Mn₃Po₂Te in Pmmn
functional: r2SCAN+rVV10
elastic shear modulus: 13 GPa
modulus of elasticity: 32 GPa

Ag₁₂ZnSn₃ in P4/mmm
functional: r2SCAN
elastic shear modulus: 21.3 GPa
modulus of elasticity: 59.2 GPa
Poisson's ratio: 0.39
ρ: 9.75 g/cm3
bulk modulus −V(∂P/∂V): 91.2 GPa
universal anisotropic index: 1.7

Cu8GeS6 in Pmn21
functional: r2SCAN
elastic shear modulus: 24.3 GPa
modulus of elasticity: 65.3 GPa
Poisson's ratio: 0.34
ρ: 5.40 g/cm3
bulk modulus −V(∂P/∂V): 67.7 GPa
universal anisotropic index: 0.52
experimental value: density 5.28 g/cm³ (theoretical density from X-ray cell)

Zr₅SiBi₃ in P6₃/mcm
functional: r2SCAN
elastic shear modulus: 62.6 GPa
modulus of elasticity: 158 GPa
Poisson's ratio: 0.26
ρ: 9.27 g/cm3
bulk modulus −V(∂P/∂V): 109 GPa
universal anisotropic index: 0.02

CuCrO₂ in R3̄m
functional: r2SCAN+U
elastic shear modulus: 57 GPa
modulus of elasticity: 155 GPa

Rb2S3 in Cmc21
functional: r2SCAN+rVV10
elastic shear modulus: 10 GPa
modulus of elasticity: 25 GPa

Ga2O3 in R-3
functional: r2SCAN
elastic shear modulus: 79 GPa
modulus of elasticity: 210 GPa
experimental value: Ga2O3 (β, C2/m): shear modulus 88 GPa (single crystal), Young's modulus 228 GPa (single crystal)

SrMg₂Cu₂Ge₂ in R3̄m
functional: r2SCAN
elastic shear modulus: 45.5 GPa
modulus of elasticity: 110 GPa
Poisson's ratio: 0.21
ρ: 4.95 g/cm3
bulk modulus −V(∂P/∂V): 61.1 GPa
universal anisotropic index: 0.57

anti-CdI2-type Ti₂O
functional: r2SCAN+D4
elastic shear modulus: 122 GPa
modulus of elasticity: 305 GPa

ordered Zr₀.₅Ti₀.₅Te₂ in C2/m
functional: r2SCAN+rVV10
elastic shear modulus: 19.8 GPa
modulus of elasticity: 48.3 GPa
Poisson's ratio: 0.22
ρ: 6.17 g/cm3
bulk modulus −V(∂P/∂V): 26.4 GPa
universal anisotropic index: 1.2

GeMoO₂ in P2/c
functional: r2SCAN+U
elastic shear modulus: 28 GPa
modulus of elasticity: 78 GPa

Be₂SnSiSb₄ in I4̄
functional: r2SCAN
elastic shear modulus: 39 GPa
modulus of elasticity: 94 GPa

Sr₂SeF₂ in I4/mmm
functional: r2SCAN
elastic shear modulus: 25.6 GPa
modulus of elasticity: 66.5 GPa
Poisson's ratio: 0.30
ρ: 4.71 g/cm3
bulk modulus −V(∂P/∂V): 55.3 GPa
universal anisotropic index: 1.1

VPt12Zn3 in P4/mmm
functional: r2SCAN
elastic shear modulus: 90.0 GPa
modulus of elasticity: 240 GPa
Poisson's ratio: 0.33
ρ: 18.2 g/cm3
bulk modulus −V(∂P/∂V): 241 GPa
universal anisotropic index: 0.36

ordered Mg₁.₅Zn₀.₅Sn in Ibam
functional: r2SCAN
elastic shear modulus: 15.9 GPa
modulus of elasticity: 43.0 GPa
Poisson's ratio: 0.35
ρ: 4.58 g/cm3
bulk modulus −V(∂P/∂V): 46.2 GPa
universal anisotropic index: 1.1

ScPd₄Cd₃ in I4/mmm
functional: r2SCAN
elastic shear modulus: 51 GPa
modulus of elasticity: 135 GPa

CuGaTe2 in P3m1
functional: r2SCAN+rVV10
elastic shear modulus: 20.9 GPa
modulus of elasticity: 55.6 GPa
Poisson's ratio: 0.33
ρ: 5.95 g/cm3
bulk modulus −V(∂P/∂V): 54.3 GPa
universal anisotropic index: 0.71
experimental value: CuGaTe2 (chalcopyrite, I-42d): Young's modulus 60.4 GPa (ultrasound), density 5.99 g/cm³, bulk modulus 44 GPa

Ca₂AgIn₈ in P4/mmm
functional: r2SCAN
elastic shear modulus: 19.7 GPa
modulus of elasticity: 51.6 GPa
Poisson's ratio: 0.31
ρ: 6.60 g/cm3
bulk modulus −V(∂P/∂V): 45.5 GPa
universal anisotropic index: 0.25

C₂₄H₃₄CoN₂O₁₀ in P1̄
functional: r2SCAN+rVV10
elastic shear modulus: 8.1 GPa
modulus of elasticity: 21.1 GPa
Poisson's ratio: 0.30
ρ: 1.59 g/cm3
bulk modulus −V(∂P/∂V): 12.7 GPa
universal anisotropic index: 4.7

Bi₆UO₁₂ in R3̄
functional: r2SCAN
elastic shear modulus: 28 GPa
modulus of elasticity: 73 GPa

BaMn3Fe3O11 in Cmcm
functional: r2SCAN+U
elastic shear modulus: 87.5 GPa
modulus of elasticity: 225 GPa
Poisson's ratio: 0.29
ρ: 5.52 g/cm3
bulk modulus −V(∂P/∂V): 173 GPa
universal anisotropic index: 0.17

cinnabar-type HgSe in P3₂21
functional: r2SCAN
elastic shear modulus: 11 GPa
modulus of elasticity: 26 GPa
experimental value: HgSe (F-43m): shear modulus 14.8 GPa (isotropic average of measured elastic constants)

KLiCu₂Cl₄ in I222
functional: r2SCAN+rVV10
elastic shear modulus: 9.3 GPa
modulus of elasticity: 23.8 GPa
Poisson's ratio: 0.28
ρ: 2.90 g/cm3
bulk modulus −V(∂P/∂V): 17.2 GPa
universal anisotropic index: 0.53

C6H4N2O4 in P21/c
functional: r2SCAN+rVV10
elastic shear modulus: 5.6 GPa
modulus of elasticity: 15.0 GPa
Poisson's ratio: 0.34
ρ: 1.76 g/cm3
bulk modulus −V(∂P/∂V): 15.4 GPa
universal anisotropic index: 3.1

Sc₄Co₃Ir in Pmmm
functional: r2SCAN
elastic shear modulus: 72.0 GPa
modulus of elasticity: 179 GPa
Poisson's ratio: 0.24
ρ: 7.20 g/cm3
bulk modulus −V(∂P/∂V): 116 GPa
universal anisotropic index: 0.03

Ag16Sn7WTe16Se8 in Pm
functional: r2SCAN+rVV10
elastic shear modulus: 10 GPa
modulus of elasticity: 28 GPa

ZnO in R3m
functional: r2SCAN
elastic shear modulus: 41.8 GPa
modulus of elasticity: 115 GPa
Poisson's ratio: 0.37
ρ: 5.72 g/cm3
bulk modulus −V(∂P/∂V): 150 GPa
universal anisotropic index: 0.33
experimental value: ZnO (P63mc): shear modulus 44.3 GPa, Young's modulus 123 GPa, Poisson's ratio 0.358 (single crystal); ZnO (zincite, P63mc): density 5.68 g/cm³ (specific gravity), bulk modulus 141.1 GPa (adiabatic)

La₃SbN₂ in P2₁/m
functional: r2SCAN
elastic shear modulus: 19 GPa
modulus of elasticity: 49 GPa

Cr₂Ge₂O₇ in C2/m
functional: r2SCAN+U
elastic shear modulus: 69.0 GPa
modulus of elasticity: 183 GPa
Poisson's ratio: 0.33
ρ: 4.78 g/cm3
bulk modulus −V(∂P/∂V): 174 GPa
universal anisotropic index: 0.53

BiHg₂TaO₃F₃ in Pc
functional: r2SCAN+rVV10
elastic shear modulus: 22 GPa
modulus of elasticity: 60 GPa

FePd₂O₆ in P3̄1m
functional: r2SCAN+rVV10
elastic shear modulus: 43.8 GPa
modulus of elasticity: 110 GPa
Poisson's ratio: 0.26
ρ: 6.07 g/cm3
bulk modulus −V(∂P/∂V): 44.8 GPa
universal anisotropic index: 8.1

CoC6H2O4N2·4H2O in P-1
functional: r2SCAN+rVV10
elastic shear modulus: 12 GPa
modulus of elasticity: 31 GPa